Calculated properties

Cs<sub>2</sub>Se<sub>6</sub>Tm<sub>2</sub>U (C2/m, no. 12) | r2SCAN+rVV10 | maximum sphere-projected spin moment m<sub>s</sub> without 4f moments: 1.98 Bohr magnetons
Co<sub>2</sub>Pd<sub>3</sub> (R-3m, no. 166) | r2SCAN with spin–orbit coupling | spin magnetisation: 0.82 T
GaN, sulfur–fluorine defect pair (S<sub>N</sub>–F<sub>N</sub>) | r²SCAN | metastable E(+3/+2) - E<sub>VBM</sub>: 1.49 eV | metastable E(+2/+1) - E<sub>VBM</sub>: 1.01 eV
ordered Ga<sub>0.75</sub>Al<sub>0.25</sub>N (R3m, no. 160) | HSE06 | volume: 11.1 A^3/atom
HfPtZr<sub>2</sub> (P4/mmm, no. 123) | r²SCAN | average net Bader charge per Zr atom: 0.97 e | average net Bader charge per Pt atom: -1.81 e
Pt<sub>3</sub>TaTi<sub>4</sub> (Cmmm, no. 65) | HSE06 | theoretical electronic band gap: 0.00 eV
Br<sub>8</sub>Ca<sub>2</sub>MnNa (P2/m, no. 10) | HSE06 | theoretical electronic band gap: 1.17 eV
MgSe(100)/NaCl(100) heterostructure | r2SCAN+rVV10 with HSE06 band edges | VBM of MgSe relative to NaCl: 3.58 eV | CBM of MgSe relative to NaCl: -0.565 eV
GdMn<sub>3</sub>O<sub>12</sub>V<sub>4</sub> (R-3, no. 148) | r2SCAN+U | hull distance: 40 meV per atom | ρ<sub>calc</sub>: 5.78 g cm⁻³
ordered BaTe<sub>0.25</sub>Se<sub>0.75</sub> (Pmmm, no. 47) | r2SCAN+rVV10 | VB1–VB2 splitting: 0.00 eV
CrMn<sub>2</sub>Ti (Fm-3m, no. 225) | r²SCAN | L*: 78 | redness (a*): 4 | CIELAB b*: 7 | metric chroma C*<sub>ab</sub>: 8
BiGeRbS<sub>4</sub> (P2<sub>1</sub>/c, no. 14) | r2SCAN+rVV10 | G-modulus: 14.8 GPa | E-modulus: 36.4 GPa | Poisson's ratio: 0.23 | ρ<sub>calc</sub>: 4.37 g cm⁻³ | bulk modulus of elasticity: 21.9 GPa | universal anisotropic index: 0.87 [lab value: BiGeRbS4 (monoclinic): density 4.287 g/cm³ (153 K, X-ray diffraction)]
paramontroseite O<sub>2</sub>V (Pnma, no. 62), sodium on the vanadium site, 1-in-8 replacement | r²SCAN | ΔE<sub>sub</sub>: 2.53 eV
Zn2TeSe (P3m1), (11-20) surface, ending in Zn2TeSe over Zn2TeSe, from the bulk band edges | HSE06 | CBM depth below vacuum: 4.01 eV
rock salt CdS, biaxially strained by -1% in the (110) plane | MACE-MPA-0 (machine-learned potential) | lowest Γ-point phonon frequency excluding acoustic modes (imaginary reported as negative): 120.1 cm-1
S<sub>2</sub>Sr (I4/mcm, no. 140), phosphorus on the sulfur site | r2SCAN with HSE06 band edges (remark: further charges may be stable) | E(0/-1) - E<sub>VBM</sub>: 0.76 eV | E<sub>CBM</sub> - E(0/-1): 1.59 eV
AsBaMgPSr (Cmc2<sub>1</sub>, no. 36), electron transport | r2SCAN with spin–orbit coupling | maximum power factor divided by relaxation time at 300 K: 3.9 ×10¹⁰ W/(m K² s) | maximum power factor divided by relaxation time at 600 K: 14 ×10¹⁰ W/(m K² s) | maximum power factor divided by relaxation time at 900 K: 29 ×10¹⁰ W/(m K² s)
β-AgO<sub>3</sub>V (Cm, no. 8), oxygen interstitial | r2SCAN with HSE06 band edges | no. of unpaired electrons for defect charge +1: 1 | no. of unpaired electrons for defect charge 0: 0.00 | no. of unpaired electrons for defect charge -2: 0.00
La<sub>8</sub>S<sub>11</sub> (Cmcm, no. 63) | r2SCAN+rVV10 | Bader volume averaged over La sites: 21.7 Å3 | Bader volume averaged over S sites: 30.5 Å3
Al<sub>2</sub>Hf<sub>3</sub>N (P4<sub>1</sub>32, no. 213) | r²SCAN | free-carrier plasma frequency: 2.24 eV | Fermi-surface rms average of v<sub>F</sub>: 2.29 ×10⁵ m/s | resistivity–mean free path product (ρλ): 26.7 ×10⁻¹⁶ Ω m² | spin polarization of the current: 25 %
stannite Cu2ZnGeS4 (I-42m), Sc substituting for Cu, 1 in 8 | r²SCAN | ΔE<sub>sub</sub>: -0.96 eV
AlGa<sub>2</sub>Sb<sub>3</sub> (I-4m2, no. 119) | r2SCAN and r2SCAN+rVV10 (remark: signs depend on the cell's orientation) | Pockels coefficient r<sub>13</sub>: -3.65 pm/V | Pockels coefficient r<sub>51</sub>: -3.64 pm/V
Cu<sub>4</sub>Sr<sub>3</sub> (Cmcm, no. 63) | r²SCAN | elastic stiffness C11: 71.6 GPa | elastic stiffness C12: 30.6 GPa | elastic stiffness C13: 35.0 GPa | elastic stiffness C22: 55.9 GPa | elastic stiffness C23: 24.9 GPa | elastic stiffness C33: 52.1 GPa
HfRuSi2 (Immm) | r²SCAN | total DOS at the Fermi energy calculated with SOC: 0.33 per eV per atom | E<sub>coh</sub> with spin-orbit coupling: 6.13 eV/atom
GeIn<sub>4</sub> (C2/m, no. 12) | r²SCAN | Bader volume averaged over In sites: 25.8 Å3 | Bader volume averaged over Ge sites: 22.6 Å3
F<sub>9</sub>Mg<sub>2</sub>Tl<sub>3</sub>V (P-3m1, no. 164) | r2SCAN+U | CBM effective mass: 0.44 mₑ
Tl2MgFeF6 (Immm) | r2SCAN+U | E<sub>form</sub>: -2.70 eV/atom
CaO (P6<sub>3</sub>/mmc, no. 194) | r2SCAN+SOC | CBM effective mass: 0.84 mₑ [lab value: CaO (phase not stated): electron mass 0.68 m_e (700 to 800 K, polaron, Hall mobility)]
Au8Ag (I4/mmm), (110) surface, 18.3 Å film | r²SCAN | average nearest-neighbour interatomic distance: 2.890 Å | film thickness measured between the outermost atomic centers: 16.39 Å | smallest interatomic separation: 2.870 Å
CdO<sub>4</sub>S (Cmcm, no. 63), at a temperature of 300 K | r²SCAN | median phonon group velocity (heat-carrying modes): 2.3 km/s
LaMn<sub>2</sub>Si<sub>4</sub>Y (Pm, no. 6) | r²SCAN | elastic stiffness C11: 198 GPa | elastic stiffness C12: 45.9 GPa | elastic stiffness C13: 39.6 GPa | elastic stiffness C22: 169 GPa | elastic stiffness C23: 57.7 GPa | elastic stiffness C33: 165 GPa
Rh | PET-OMAD-S (machine-learned potential) | modulus of rigidity (Hill average): 177.8 GPa | modulus of elasticity (Hill average): 438.9 GPa | elastic stiffness coefficient c<sub>11</sub>: 472.7 GPa | elastic stiffness coefficient c<sub>12</sub>: 176.0 GPa | elastic stiffness coefficient c<sub>44</sub>: 200.7 GPa | highest Γ-point phonon frequency of the simulation cell: 225.4 cm-1 [lab value: shear modulus 153 GPa, Young's modulus 386 GPa (fcc), C11 412.6 GPa (single crystal, 300 K), C12 193.5 GPa (single crystal, 300 K), C44 184 GPa (single crystal)]